We ran an estimate of Ce³⁺'s light (r²SCAN+U ΔSCF and a learned potential's force constants, scaled to measurement) on Ba2TiO4 (P21/c) and found that its estimated energy of Ce³⁺'s 5d-4f emission is 2.94 eV.
We ran an estimate of Ce³⁺'s light (r²SCAN+U ΔSCF and a learned potential's force constants, scaled to measurement) on Sr4As2O (I4/mmm) and found that its estimated energy of Ce³⁺'s 5d-4f emission is 1.91 eV.